{"compound": "orthorhombic Ti-V-Zn compound Ti3VZn4", "space_group": "Pmmm, orthorhombic", "method": "r2SCAN meta-GGA", "mean Bader charge (Ti) [e]": 1.02, "mean Bader charge (V) [e]": 0.52, "mean Bader charge (Zn) [e]": -0.89}
{"compound": "orthorhombic CsLi2H6N3", "space_group": "Cmcm, orthorhombic", "method": "r2SCAN meta-GGA", "lattice constant a [Å]": 8.675, "lattice constant b [Å]": 11.12, "lattice constant c [Å]": 5.378, "experiment": "a = 8.726, b = 11.151, c = 5.445 Å (diffraction, on the paper's own axes)"}
{"compound": "tetragonal yttrium silver sulfide (YAgS2)", "space_group": "I4_1md, tetragonal", "method": "r²SCAN shifted to the HSE06 gap", "refractive index at long wavelengths": 2.55, "electronic permittivity": 6.49, "refractive index at 589 nm": 2.72, "birefringence at long wavelengths": 0.091, "birefringence at 589 nm": 0.119, "onset of direct absorption at 1 per μm [eV]": 3.23}
{"compound": "trigonal La-Sc-Pt-Sn compound LaScPt2Sn2", "space_group": "P-3m1, trigonal", "method": "r2SCAN meta-GGA", "colour CIELAB (L*)": 73, "colour CIELAB (a*)": -2, "colour CIELAB (b*)": 1, "colour CIELAB (C*)": 2}
{"compound": "ZrCl2 (0001) [R3m]/Si2N2O (010) [Cmc2_1] stack", "method": "r²SCAN+rVV10", "work of separation [J/m²]": 0.23, "shortest distance across [Å]": 3.10, "interface dipole [eV]": -0.27}
{"compound": "triclinic C31H26N2O4S2", "space_group": "P1, triclinic", "method": "r²SCAN+rVV10", "mean Bader basin volume (C) [Å³]": 9.0, "mean Bader basin volume (H) [Å³]": 6.5, "mean Bader basin volume (O) [Å³]": 19.2, "mean Bader basin volume (N) [Å³]": 11.2, "mean Bader basin volume (S) [Å³]": 25.2}
{"compound": "tetragonal Ru-Rh compound RuRh5", "space_group": "P4/mmm, tetragonal", "method": "r2SCAN meta-GGA", "states at the Fermi level per eV per atom of its element (Ru 4d)": 1.08, "states at the Fermi level per eV per atom of its element (Rh 4d)": 1.09}
{"compound": "tetragonal CdIn2GeAs4", "space_group": "I-42m, tetragonal", "system": "vanadium at the indium position", "method": "r²SCAN+rVV10 with HSE06 band edges", "unpaired electrons (charge 0)": 2}
{"compound": "monoclinic Hf-Zr-Co-In compound Hf2Zr2Co2In5", "space_group": "P2/m, monoclinic", "method": "r2SCAN meta-GGA", "log moment slope with log volume": 1.91, "hydrostatic bulk modulus [GPa]": 102}
{"compound": "monoclinic Rb2NpBr4Cl2", "space_group": "C2/m, monoclinic", "method": "r²SCAN+rVV10 shifted to the HSE06 gap", "refractive index at 589 nm (at 38° from c)": 1.80, "refractive index at 589 nm (at 32° from a)": 1.83, "refractive index at 589 nm (along b)": 1.86}
{"compound": "CaEuPd4Tl2", "space_group": "P-6m2", "method": "r2SCAN meta-GGA", "absorption of a small sphere in water (400 to 700 nm) [μm²/μm³]": 28, "absorption of a small sphere in water (700 to 1350 nm) [μm²/μm³]": 5.4}
{"compound": "rhombohedral lead tin telluride (Pb3SnTe4)", "space_group": "R-3m, rhombohedral", "method": "r²SCAN+rVV10", "bulk modulus [GPa]": 45}
{"compound": "monoclinic tin tantalum oxide (SnTaO3)", "space_group": "C2, monoclinic", "method": "r2SCAN meta-GGA", "formation energy [eV per atom]": -2.36}
{"compound": "orthorhombic Ba-Cu-Zn compound Ba3Cu9Zn2", "space_group": "Immm, orthorhombic", "method": "r2SCAN meta-GGA", "field gradient Vzz (Zn) [×10²¹ V/m²]": 7.49, "field gradient's asymmetry (Zn)": 0.15, "quadrupole coupling size (Zn) [MHz]": 22.1, "highest NQR line (Zn) [MHz]": 6.60}
{"compound": "Ca2ZnSbN", "space_group": "P4/mmm", "system": "electrons", "method": "HSE06+SOC", "Seebeck coefficient at 900 K (doping 1e+18 per cm³) [μV/K]": 24, "Seebeck coefficient at 900 K (doping 1e+19 per cm³) [μV/K]": 23, "Seebeck coefficient at 900 K (doping 1e+20 per cm³) [μV/K]": 13, "Seebeck coefficient at 900 K (doping 1e+21 per cm³) [μV/K]": -49}
{"compound": "tetragonal InAlAsP", "space_group": "P-4m2, tetragonal", "method": "r2SCAN meta-GGA", "lowest optical phonon at the zone centre (negative if imaginary) [cm⁻¹]": 58.87, "mean lattice thermal conductivity at 300 K [W/(m K)]": 21.86, "lattice thermal conductivity across the c axis at 300 K [W/(m K)]": 24.86, "mean lattice thermal conductivity at 300 K with a single isotope of each element [W/(m K)]": 21.91}
{"compound": "double perovskite Sr2AlTaO6", "space_group": "Fm-3m", "method": "mBJ", "mean electron effective mass [electron masses]": 1.02}
{"compound": "NaCl-type KI", "system": "based on the r²SCAN-rVV10 crystal structure", "method": "HLE17", "calculated least direct gap [eV]": 5.50, "experiment": "band gap 6.3 eV (direct)"}
{"compound": "monoclinic Mn-Pd-Au compound Mn4Pd5Au", "space_group": "C2/m, monoclinic", "method": "r2SCAN meta-GGA", "states at the Fermi level per eV per atom of its element (Mn 3d)": 0.10, "states at the Fermi level per eV per atom of its element (Pd 4d)": 0.085, "states at the Fermi level per eV per atom of its element (Au 5d)": 0.033}
{"compound": "orthorhombic Cs5AsSe4Cl2", "space_group": "Amm2, orthorhombic", "method": "r²SCAN+rVV10 shifted to the HSE06 gap", "refractive index at long wavelengths": 1.87, "electronic permittivity": 3.49, "refractive index at 589 nm": 1.95, "birefringence at long wavelengths": 0.012, "birefringence at 589 nm": 0.019, "onset of direct absorption at 1 per μm [eV]": 2.92}
{"compound": "orthorhombic lead tin sulfide (Pb2SnS4)", "space_group": "Cmmm, orthorhombic", "method": "r²SCAN+rVV10", "electron density of states mass [m_e]": 0.51, "effective density of conduction states at 300 K [per cm³]": 9.1e+18, "distance to the next conduction band [eV]": 1.17, "hole mass [m_e]": 0.36, "hole density of states mass [m_e]": 0.42, "effective density of valence states at 300 K [per cm³]": 6.8e+18}
{"compound": "LiAlO2", "space_group": "Pnma", "system": "(101) surface", "method": "r²SCAN+rVV10", "surface energy [J/m²]": 1.33}
{"compound": "orthorhombic La2GdSbO7", "space_group": "Imma, orthorhombic", "method": "r2SCAN meta-GGA", "field gradient Vzz (Gd) [×10²¹ V/m²]": 24.9, "field gradient's asymmetry (Gd)": 0.38, "quadrupole coupling size (Gd) [MHz]": 766, "highest NQR line (Gd) [MHz]": 392, "field gradient Vzz (Sb) [×10²¹ V/m²]": 10.4, "field gradient's asymmetry (Sb)": 0.36}
{"compound": "trigonal BaEuZn2O2Se2", "space_group": "P3m1, trigonal", "method": "r2SCAN meta-GGA", "spin polarisation of current [%]": 4}
{"compound": "FePdNi2Pt", "space_group": "P1", "method": "DFT (PBEsol)", "calculated band gap [eV]": 0.00}
{"compound": "monoclinic cerium vanadium fluoride (CeVF6)", "space_group": "C2/m, monoclinic", "method": "r²SCAN+U", "volume [Å³ per atom]": 18.1}
{"compound": "monoclinic Sr-Ag-Zn compound Sr3Ag2Zn2", "space_group": "C2/m, monoclinic", "method": "r2SCAN meta-GGA", "states at the Fermi level per eV per atom of its element (Sr 4d)": 0.74, "states at the Fermi level per eV per atom of its element (Ag 4d)": 0.024, "states at the Fermi level per eV per atom of its element (Zn 3d)": 0.006}
{"compound": "trigonal GeSiSe3", "space_group": "P-31m, trigonal", "method": "r²SCAN+rVV10", "absorption of a small sphere in water (400 to 700 nm) [μm²/μm³]": 7.8, "absorption of a small sphere in water (700 to 1350 nm) [μm²/μm³]": 3.9}
{"compound": "orthorhombic In2BAs2Sb", "space_group": "Imm2, orthorhombic", "method": "DFT (PBEsol)", "remark": "without LO-TO splitting", "highest zone-center phonon frequency [cm⁻¹]": 587}
{"compound": "Li4Ga3Si3O12Br sodalite", "method": "r2SCAN meta-GGA", "elastic constant (C11) [GPa]": 88.0, "elastic constant (C12) [GPa]": 44.7, "elastic constant (C44) [GPa]": 40.2}
{"compound": "tetragonal Ni-Rh compound NiRh3", "space_group": "I4/mmm, tetragonal", "method": "r2SCAN meta-GGA", "net magnetic moment [μB per atom]": 0.44}
{"compound": "zircon-type YbVO4(101) surface", "system": "outermost layer Yb, subsurface 2 O", "method": "r2SCAN meta-GGA", "tensile surface stress averaged over directions [N/m]": -0.1}